First-principles data

Q: What does HSE06 give for Ba<sub>6</sub>Br<sub>3</sub>PRh<sub>2</sub> [C2/m]?
A: The calculated least direct gap is 1.20 eV and the calculated band gap with spin-orbit coupling is 1.20 eV.

Q: What does r²SCAN give for Yb2CuGe4O12 [P-1]?
A: The calculated least direct gap is 0.66 eV.

Q: What does HSE06 give for F<sub>6</sub>FeMgTl<sub>2</sub> [Immm]?
A: The calculated least direct gap is 3.44 eV and the calculated band gap with spin-orbit coupling is 3.25 eV.

Q: What does HSE06 give for O<sub>8</sub>TaTi<sub>2</sub>Y [C2/m]?
A: The calculated least direct gap is 4.13 eV, the calculated band gap with spin-orbit coupling is 3.95 eV and the calculated least direct gap with spin-orbit coupling is 4.13 eV.

Task: estimate the r²SCAN+rVV10 result for C<sub>14</sub>H<sub>12</sub>Cl<sub>2</sub>N<sub>2</sub> [P2<sub>1</sub>/c].
Answer: calculated least direct gap 2.13 eV

Q: What does r²SCAN+rVV10 give for C<sub>21</sub>H<sub>24</sub>O<sub>11</sub> [P1]?
A: The calculated least direct gap is 3.55 eV.

Task: estimate the HSE06 result for Na3Ca3ReO8 [R-3m].
Answer: calculated least direct gap 2.79 eV, calculated band gap with spin-orbit coupling 2.62 eV and calculated least direct gap with spin-orbit coupling 2.62 eV

As measured, InN (P63mc) has a band gap of 0.68 eV (300 K, direct) and a band gap of 0.7 eV (approximate).
Q: What does HSE06 give for wurtzite InN [P6<sub>3</sub>mc]?
A: The calculated least direct gap is 0.67 eV and the calculated band gap with spin-orbit coupling is 0.67 eV.

Task: estimate the HSE06 result for K₂LiAlCl₆ [Fm-3m].
Answer: calculated least direct gap 5.53 eV and calculated band gap with spin-orbit coupling 5.51 eV

Task: estimate the r²SCAN result for ZnAlIrO4 [Imma].
Answer: calculated least direct gap 1.37 eV

Task: estimate the HSE06 result for Br<sub>8</sub>FrIn<sub>3</sub> [P-3m1].
Answer: calculated least direct gap 3.00 eV, calculated band gap with spin-orbit coupling 2.67 eV and calculated least direct gap with spin-orbit coupling 2.94 eV

Measurements on Al2Mg3O12Si3 (Ia-3d) find a band gap of 8.7 eV (pyrope, 300 K, normal-incidence specular reflectance).
Q: What does HSE06 give for Al<sub>2</sub>Mg<sub>3</sub>O<sub>12</sub>Si<sub>3</sub> [Ia-3d]?
A: The calculated least direct gap is 7.11 eV.

Q: What does B3LYP give for AlC<sub>2</sub>N<sub>4</sub>Na [C2/m]?
A: The calculated least direct gap is 5.72 eV, the density is 2.36 g/cm³ and the energy above competing phases is 73 meV/atom.

Task: estimate the r²SCAN+rVV10 result for BaIn2Se2S2 [Cccm].
Answer: calculated least direct gap 2.50 eV

Task: estimate the HSE06 result for Fe<sub>2</sub>GeO<sub>5</sub> [Pmc2<sub>1</sub>].
Answer: calculated least direct gap 3.65 eV and density 3.84 g/cm³

Measurements on Cu4O3 (tetragonal paramelaconite, I41/amd) find a smallest direct gap of 1.65 eV (film, UV-vis transmittance and reflectance).
Task: estimate the HSE06+D3 result for Cu<sub>4</sub>O<sub>3</sub> [I4<sub>1</sub>/amd].
Answer: calculated least direct gap 2.55 eV

Q: What does HSE06 give for O<sub>3</sub>SbTl [R-3]?
A: The calculated least direct gap is 3.39 eV and the calculated band gap with spin-orbit coupling is 3.21 eV.

Q: What does HSE06 give for Ga<sub>2</sub>MgN<sub>4</sub>Sn [Pc]?
A: The calculated least direct gap is 2.55 eV and the calculated band gap with spin-orbit coupling is 2.55 eV.

Q: What does GW (G0W0 from r²SCAN) give for Sr₂CoMoO₆ [C2/m]?
A: The calculated least direct gap is 1.44 eV, the calculated band gap with spin-orbit coupling is 1.23 eV, the quasiparticle weight at valence top is 0.60 and the quasiparticle weight at conduction bottom is 0.67.

Task: estimate the HSE06 result for C<sub>12</sub>H<sub>21</sub>CuN<sub>2</sub>Si [P-1].
Answer: calculated least direct gap 4.29 eV and calculated band gap with spin-orbit coupling 4.28 eV

Experiment gives NaSb (P21/c) a band gap of 0.8 eV (monoclinic, approximate).
Q: What does r²SCANh give for NaSb [P2<sub>1</sub>/c]?
A: The calculated least direct gap is 1.26 eV.

Task: estimate the HSE06 result for CsTl2ZnBr5 [I4/mcm].
Answer: calculated least direct gap 4.01 eV, calculated band gap with spin-orbit coupling 3.68 eV and calculated least direct gap with spin-orbit coupling 3.68 eV

As measured, O5SiY2 (C2/c) has an optical gap of 6.69 eV (8 K).
Task: estimate the HSE06 result for O<sub>5</sub>SiY<sub>2</sub> [P2<sub>1</sub>/c].
Answer: calculated least direct gap 6.70 eV and calculated band gap with spin-orbit coupling 6.52 eV

Q: What does HSE06 give for Br<sub>6</sub>NaSr<sub>2</sub>Tl [R3]?
A: The calculated least direct gap is 4.88 eV, the calculated band gap with spin-orbit coupling is 4.63 eV and the calculated least direct gap with spin-orbit coupling is 4.63 eV.

Task: estimate the HSE06 result for LaO<sub>6</sub>RuSrZn [Pc].
Answer: calculated least direct gap 2.79 eV

Task: estimate the HSE06 result for V4O3F9 [P1].
Answer: calculated least direct gap 3.07 eV

Task: estimate the r²SCAN+rVV10 result for C<sub>3</sub>H<sub>14</sub>AgClN<sub>6</sub>OS<sub>3</sub> [P-1].
Answer: calculated least direct gap 3.25 eV

Q: What does HSE06 give for Cu<sub>3</sub>N<sub>2</sub>O<sub>14</sub>Pb<sub>2</sub>Se<sub>2</sub> [Cmc2<sub>1</sub>]?
A: The calculated least direct gap is 3.59 eV and the calculated band gap with spin-orbit coupling is 3.39 eV.

Task: estimate the r²SCAN+rVV10 result for AgBr<sub>2</sub>I [C2/m].
Answer: calculated least direct gap 0.70 eV and calculated band gap with spin-orbit coupling 0.58 eV

Task: estimate the HSE06 result for As<sub>14</sub>Ba<sub>14</sub>Hg<sub>7</sub>KNa<sub>13</sub>Ra<sub>7</sub>S<sub>14</sub> [P3].
Answer: calculated least direct gap 1.73 eV

Q: What does HSE06 give for AlO<sub>8</sub>VW<sub>2</sub> [P2/c]?
A: The calculated least direct gap is 1.47 eV.

Q: What does HSE06 give for Ca<sub>5</sub>GeSe<sub>6</sub> [C2/m]?
A: The calculated least direct gap is 3.25 eV and the calculated band gap with spin-orbit coupling is 2.91 eV.